Crystal	Symmetry	Case	expt.	Theory	Remark	Result
monoclinic intermetallic CrW2	No. 12	-	-	HSE06 hybrid DFT	-	lowest Γ-point phonon frequency excluding acoustic modes (imaginary reported as negative) 130.0 1/cm
HfVO4	C2/m	-	-	r²SCAN+U	-	principal EFG component V_zz at the Hf site -11.1 ×10²¹ V/m²; electric field gradient asymmetry η at the hafnium nucleus 0.38; Hf quadrupolar coupling magnitude 907 MHz; highest Hf NQR frequency 192 MHz; principal EFG component V_zz at the V site 6.03 ×10²¹ V/m²; electric field gradient asymmetry η at the vanadium nucleus 0.50
chalcopyrite In0.5Ga0.5As	-	oxygen dopant on an arsenic site	-	r²SCAN+rVV10 with HSE06 band edges	further charges may be stable	zero-phonon line energy E_ZPL for capture of a hole by the defect with charge -1 0.59 eV; structural relaxation energy after a defect of charge -1 captures a hole 0.27 eV; average phonon energy ⟨ħω⟩ for hole trapping at a defect of charge -1 17 meV; lower bound on the electron–phonon coupling strength (Huang–Rhys S) for hole capture at defect charge -1 16.1; classical activation energy for non-radiative capture of a hole by the defect with charge -1 0.10 eV; peak photon energy emitted if hole capture by the -1 charge state is radiative 0.32 eV
amorphous Ga2O3	-	interstitial Ti, mean over sites	-	HSE06 hybrid DFT	this method failed its lab check; a learned potential made the glass	transition level ε(+3/+2) measured from the VBM 3.46 eV; transition level ε(+3/+2) measured down from the CBM 0.26 eV; transition level ε(+2/+1) measured from the VBM 3.49 eV; transition level ε(+2/+1) measured down from the CBM 0.24 eV; transition level ε(+3/+1) measured from the VBM 3.43 eV; transition level ε(+3/+1) measured down from the CBM 0.31 eV
HfCrAl	Imma	-	-	r²SCAN+SOC	-	MCA constant 0.98 MJ/m³; anisotropy energy E_ani 0.31 meV per magnetic atom
monoclinic plutonium niobium oxide (PuNbO4)	No. 15	-	-	r²SCAN+U	-	magnetic moment per atom 0.0 Bohr magnetons per atom
La2CuS4	P21/c	-	volume 21.90 Å³/atom (diffraction)	r2SCAN meta-GGA	-	atomic volume 22 A^3/atom
cubic gold chromium sulfide (AuCr4S8)	No. 216	-	-	r2SCAN meta-GGA	-	magnetic moment per atom 0.7 Bohr magnetons per atom
monoclinic Ag2Al2Se3S	No. 5	nitrogen dopant on a selenium site, site 4c at 0.25 0.73 0.72	-	DD-RSH-CAM	further charges may be stable	transition level ε(0/-1) measured from the VBM 0.69 eV; transition level ε(0/-1) measured down from the CBM 2.43 eV
GaAl3InBAs6	Cm	-	-	DFT (PBEsol)	-	atomic volume 22 A^3/atom
rhombohedral sodium lanthanum indium chloride (NaLaIn2Cl6)	No. 146	-	-	r²SCAN+rVV10	-	ΔH_f -1.9 eV atom⁻¹
monoclinic Cs3AuHCl	No. 11	-	-	r²SCAN+rVV10	-	ΔH_f -0.9 eV atom⁻¹
gamma′-Ni3Al	-	-	ordered moment 0.075 μB (cubic Cu3Au type (L1_2), for Ni, magnetisation)	r2SCAN meta-GGA	-	DOS within ~0.4 eV of E_F 0.628 states/eV per atom; spin polarization ratio near the Fermi energy -50.46 %; maximum atom-resolved spin moment 0.328 Bohr magnetons
orthorhombic La3Y3Hg3Mg2Al	No. 44	-	-	MACE-MPA-0 (machine-learned potential)	-	lowest Γ-point phonon frequency excluding acoustic modes (imaginary reported as negative) 31.33 1/cm
orthorhombic zirconium tantalum silicide (ZrTaSi)	No. 62	-	-	r2SCAN meta-GGA	-	principal EFG component V_zz at the Zr site 1.61 ×10²¹ V/m²; electric field gradient asymmetry η at the zirconium nucleus 0.10; Zr quadrupolar coupling magnitude 6.85 MHz; highest Zr NQR frequency 2.05 MHz; principal EFG component V_zz at the Ta site -9.09 ×10²¹ V/m²; electric field gradient asymmetry η at the tantalum nucleus 0.54
tetragonal intermetallic Ce2Pt2Pb	No. 127	-	-	r2SCAN meta-GGA	-	density of electronic states at ε_F 0.94 per eV per atom
tetragonal intermetallic CrMn3Pd12	No. 123	-	-	r2SCAN meta-GGA	-	largest spin magnetic moment in an atom-centered sphere 4.22 Bohr magnetons
monoclinic ordered Sn0.375Si0.125Ge0.5	No. 8	at 2 GPa	-	HSE06 hybrid DFT	-	DOS within ~0.2 eV of E_F 0.035 states/eV per atom
Nowotny–Juza LiZnP	-	-1% biaxial strain in the (111) plane	-	DD-RSH-CAM	-	computed minimum direct band gap 2.701 eV
monoclinic RuSbTe	No. 4	-	-	r²SCAN shifted to the HSE06 gap	-	computed energy difference ΔE (absorption onset minus band gap) 0.19 eV; photon energy at which the direct absorption coefficient reaches 10 μm⁻¹ 1.69 eV; absorption coefficient at 589 nm from direct transitions 24 per μm; theoretical maximum power conversion efficiency of a 0.5 μm thick solar cell from direct absorption 27.1 %
orthorhombic yttrium palladium germanide (Y5Pd4Ge6)	No. 71	-	-	r2SCAN meta-GGA	-	reflectance at a wavelength of 450 nm 46 %; reflectance at a wavelength of 550 nm 47 %; reflectance at a wavelength of 633 nm 47 %; reflectance at a wavelength of 650 nm 47 %
tetragonal intermetallic CsCaBi	No. 129	-	-	r²SCAN+rVV10 shifted to the HSE06 gap	-	long-wavelength limit of the optical refractive index n_∞ 2.61; electronic part of the relative permittivity (ε_el) 6.82; n(589 nm) 3.31; long-wavelength birefringence 0.005; birefringence at 589 nm 0.121; photon energy at which the direct absorption coefficient reaches 1 μm⁻¹ 1.85 eV
orthorhombic intermetallic Sc2Ga2Al	No. 43	-	-	r2SCAN meta-GGA	-	Sc 3d orbital occupancy per atom 1.8; DOS-weighted average of E − E_F over occupied Sc 3d states -1.53 eV; Ga 4s orbital occupancy per atom 1.1; DOS-weighted average of E − E_F over occupied Ga 4s states -6.56 eV; Ga 4p orbital occupancy per atom 2.5; DOS-weighted average of E − E_F over occupied Ga 4p states -2.89 eV
trigonal intermetallic RhAl5	No. 164	-	-	DFT (PBEsol)	-	density 4.252 g/cm^3; mean distance to the closest neighbouring atom 2.686 angstrom; a 2.863 angstrom; unit-cell edge length c 13.09 angstrom; average distance from the Rh site to its 12 nearest neighbors 2.697 angstrom